Simulation summary

| formula | space group | system | lab value | theory | remark | result |
|---|---|---|---|---|---|---|
| TiNbC₂ | P3̄m1 | - | - | PBEsol | - | volume 11.1 Å³/atom |
| iron palladium (112̄0) surface | R3̄m | 4.0 Å film | - | LDA | doubtful: it includes the strain energy of another functional's geometry | surface energy 2.42 J/m2 |
| NaAuGa | P6̄2m | - | - | r²SCAN | - | energy of formation -0.34 eV/atom |
| α-anhydrous beryllium sulfate | - | - | volume = 11.59 Å³/atom (diffraction) | PBEsol | - | volume 11.8 Å³/atom |
| GeSi₃ | P3m1 | +0.8% biaxial strain in the (0001) plane | - | WC | - | hole mass (harmonic mean over directions) 0.193 m_e |
| SiC₃ | P4̄m2 | - | - | PBE | - | shear modulus (Hill average) 260.1 GPa; Young's modulus (Hill average) 593.5 GPa; elastic constant C11 630.0 GPa; elastic constant C12 21.68 GPa; elastic constant C13 132.2 GPa |
| InAlPAs | Pmm2 | at 0.5 GPa | - | PBEsol | - | volume 23.8 Å³/atom |
| Mn₂AsCl | P4mm | - | - | rev-vdW-DF2 | - | net moment 0.00 μB/atom |
| Ni₃Al₄ | P4/mmm | - | - | r²SCAN | - | calculated band gap 0.00 eV |
| titanium orthosilicate | Cmmm | +1% biaxial strain in the (001) plane | - | rigid-ion Morse (force field) | - | energy relative to the unstrained cell 2.488 meV/atom; mean in-plane stress, positive in tension 4.143 GPa |
| TlCu₂Se₂ | I4/mmm | - | - | PBEsol | - | calculated band gap 0.00 eV |
| B2 CoAl | Pm-3m | +1% uniaxial strain along [001] | - | EAM (force field) | - | energy relative to the unstrained cell 0.662 meV/atom; uniaxial stress, positive in tension 1.957 GPa |